First-principles data

3R-AgNiO₂ in R-3m | r²SCAN+U | bulk modulus B 155 GPa
tetragonal Y-Sc-Ir compound YSc₄Ir₅ in P4/mmm, neutral antisite yttrium on the scandium sublattice (Y_Sc) (8-fold site), 40-atom cell, from the pure elements | DFT (PBEsol) | ΔEf 0.82 eV
cubic titanium niobium nitride Ti₇NbN₈ in Fm-3m | DFT (r2SCAN) (remark: without LO-TO splitting) | highest-frequency Γ mode without LO–TO splitting 619 cm^-1
trigonal Hf3 S7 Te1 Zr1 in P3m1, tantalum on the zirconium site (Ta_Zr), 1 in 4 | DFT (LDA) (remark: doubtful: it includes the strain energy of another functional's geometry) | substitution energy 1.63 eV
tetragonal Sc-Ni-Cu compound ScNi₂Cu₄ in I4/mmm | DFT (r2SCAN) | interband imaginary permittivity ε″ at 3 eV 14 | interband imaginary permittivity ε″ at 5 eV 6.0
monoclinic Cu-Ga-Al compound Cu₈GaAl₂ in C2/m | DFT (r2SCAN) | EFG tensor eigenvalue Vzz for Ga -1.15 ×10²¹ V/m² | η of the EFG at Ga 0.46 | Ga quadrupolar coupling magnitude 4.77 MHz | highest-frequency Ga NQR line 2.47 MHz | EFG tensor eigenvalue Vzz for Al 0.30 ×10²¹ V/m² | η of the EFG at Al 0.60
orthorhombic Co-Al compound Co₂Al in Cmmm | DFT (r2SCAN) | N(EF) 0.32 per eV per atom
alpha-La₂S₃ | optB88-vdW | enthalpy of formation -2.38 eV atom⁻¹; vs observed: formation enthalpy -1184 kJ/mol